Simulation summary

Q: What does an estimate of Ce³⁺'s light (PBEsol ΔSCF and a learned potential's force constants, scaled to measurement) give for Ba8Sr8Y8Al5Si3O37N3 in P1 (site: Y1)?
A: The estimated Ce³⁺ 5d–4f photoluminescence (PL) energy is 2.10 eV.

Task: estimate the an estimate of Ce³⁺'s light (PBEsol ΔSCF and a learned potential's force constants, scaled to measurement) result for calcium sodium phosphate (NaCaPO4) in #62.
Answer: estimated Ce³⁺ 5d–4f photoluminescence (PL) energy 3.42 eV